DFT results

At the r²SCAN+rVV10 level, TlSbSe$_2$ (space group P2$_1$/m) shows a Tl 6s electron count per atom (filled states) of 1.8, an occupied Tl 6s band center relative to the valence band maximum of -4.70 eV, a Tl 6p electron count per atom (filled states) of 1.1, a Sb 5s electron count per atom (filled states) of 1.9, an occupied Sb 5s band center relative to the valence band maximum of -8.52 eV and a Sb 5p electron count per atom (filled states) of 2.5.
At the r2SCAN meta-GGA level, cubic perovskite PaBaO$_3$ shows a pressure coefficient of the band gap dE_g/dP of -36.5 meV/GPa, a computed slope of E$_g$ versus the natural logarithm of volume of 4.55 eV, a computed direct band gap deformation potential ∂E$_g$,dir/∂ln V of 4.55 eV, a logarithmic volume derivative of the magnetic moment of 0.32 and a modulus of hydrostatic compression of 125 GPa.
According to r²SCAN+rVV10, Pu$_3$TlBr$_8$ (space group R$\bar{3}$m) has a volume per atom of 40.8 Å3/atom.
At the CAM-B3LYP level, alpha-Si3N4 (space group P31c) (+6.75% shear strain between [0001] and [11-20]) shows a computed energy gap of 9.28 eV. Experiment gives unstrained Si3N4 (P31c) an optical gap of 5.6 eV (powder, diffuse reflectance edge).
At the r²SCAN + SOC level, electrons in the conduction band of LuRbS$_2$ (space group R$\bar{3}$m) shows a thermoelectric power (TEP) at room temperature with doping of 1e+18 per cubic centimetre of -525 μV K⁻¹, a thermoelectric power (TEP) at room temperature with doping of 1e+19 per cubic centimetre of -329 μV K⁻¹, a thermoelectric power (TEP) at room temperature with doping of 1e+20 per cubic centimetre of -148 μV K⁻¹ and a thermoelectric power (TEP) at room temperature with doping of 1e+21 per cubic centimetre of -40 μV K⁻¹.
According to r2SCAN meta-GGA, Ga$_2$Nb$_3$TaC$_2$ (space group P3m1) has an imaginary dielectric function ε$_2$ (interband only) at 0.5 eV of 27, an imaginary dielectric function ε$_2$ (interband only) at 0.75 eV of 28, an imaginary dielectric function ε$_2$ (interband only) at 1 eV of 25, an imaginary dielectric function ε$_2$ (interband only) at 1.25 eV of 24, an imaginary dielectric function ε$_2$ (interband only) at 1.5 eV of 18 and an imaginary dielectric function ε$_2$ (interband only) at 2 eV of 17.
At the r²SCAN with HSE06 band edges level, largely disordered AlZn in contact with hafnium oxide, with 2 interfacial O atoms per nm² (remark: a learned potential made the glass; doubtful) shows a Schottky barrier to the valence band of 4.326 eV.
At the HSE06 hybrid DFT level, Ga$_6$MoNb (space group P4/mmm) shows a bulk modulus B of 141 GPa.
According to r2SCAN meta-GGA, lutetium monosilicide in contact with silicon(111), with segregated Te has an interface energy per unit area of 0.92 J/m2.
According to r2SCAN meta-GGA, PuBiNa$_2$S$_4$ (space group P2/m) has an E$_{hull}$ of 0.0 meV/atom, a cohesion energy of 3.85 eV per atom, a crystal density of 5.44 g/cm^3 and a formation enthalpy with spin-orbit coupling of -1.354 eV per atom.
At the r²SCAN with HSE06's shift level, amorphous Zn48In38Sn14 oxide (remark: a learned potential made the glass) shows an index of refraction (n) for 633 nm light of 2.124.
At the r²SCAN+rVV10 level, orthorhombic nickel monosilicide (111) with a cubic SrMg(100) overlayer shows a work of separation per unit area of 2.59 J/m2, a shortest interatomic distance across the interface of 2.47 angstrom and a contact potential V$_c$ of -1.42 eV.